1. rhombohedral NaZr2PTe2 in R-3m, rhombohedral, on the lattice of NaZr2AsTe2: TPSS density of states within about 0.2 eV of the Fermi level 0.304 states/eV per atom
2. Nd2SmTaN4 in C2/c: PBEsol shear modulus 113 GPa, Young's modulus 281 GPa
3. monoclinic C28H20F4N6 in P2_1/m, monoclinic: LDA volume 9.4 Å³ per atom; vs experiment: volume 10.41 Å³/atom (300 K, diffraction)
4. langasite-type Sr3Al3TaSi2O14: r2SCAN+rVV10 formation energy -3.37 eV per atom
5. Rh3HgPbS2 in R-3m: r²SCAN volume 18.7 Å³ per atom
6. tetragonal Mg2HgZn2Se5 in I-4m2, tetragonal, at 1 GPa: PET-MAD-S 1.6+D3(BJ) (machine-learned potential) volume 24.6 Å³ per atom
7. Bi4V2O11 in C2: r²SCAN distance to the next valence band 0.01 eV
8. AgCu2NbSe4 in P-42m, (103) surface: r²SCAN (remark: may be polar) surface energy 0.55 J/m²